Calculated properties

According to DFT-HSE06, potassium aurate (KAuO₂) (Cmcm, No. 63) has a theoretical smallest valence-to-conduction band separation at the same k-point of 3.73 eV.
At the DFT-HSE06 level, PbMg(TeO3)2 (P3m1) shows a theoretical smallest valence-to-conduction band separation at the same k-point of 4.40 eV.
At the DFT-HSE06 level, Na2PbCdO4 (C2/m) shows a theoretical smallest valence-to-conduction band separation at the same k-point of 2.10 eV.
According to DFT-HSE06, K₄PtH₂ (R3̄m, No. 166) has a theoretical smallest valence-to-conduction band separation at the same k-point of 2.70 eV and a D_calc of 2.51 g/cm3.
At the DFT-HSE06 level, B2P3 (Cm) shows a theoretical smallest valence-to-conduction band separation at the same k-point of 1.56 eV.
According to DFT-HSE06, LuAcS3 (Cmcm) has a theoretical smallest valence-to-conduction band separation at the same k-point of 2.24 eV.
At the DFT-HSE06 level, LiBa2GaS4 (P21/m) shows a theoretical smallest valence-to-conduction band separation at the same k-point of 3.24 eV. In the lab, it shows a band gap of 3.54 eV (diffuse reflectance).
At the DFT-r2SCAN level, MnIF₇ (P4/nmm, No. 129) shows a theoretical smallest valence-to-conduction band separation at the same k-point of 3.50 eV.
According to DFT-HSE06, Sc₃Ga₅O₁₂ (Ia3̄d, No. 230) has a theoretical smallest valence-to-conduction band separation at the same k-point of 5.45 eV.
At the DFT-HSE06 level, Cs₂In₃Br₉ (P321, No. 150) shows a theoretical smallest valence-to-conduction band separation at the same k-point of 2.09 eV.
According to DFT-HSE06, LaAgGeS4 (Ama2) has a theoretical smallest valence-to-conduction band separation at the same k-point of 2.17 eV.
According to DFT-HSE06, magnesium boron nitride (Mg₃BN₃) (P6₃/m, No. 176) has a theoretical smallest valence-to-conduction band separation at the same k-point of 3.77 eV.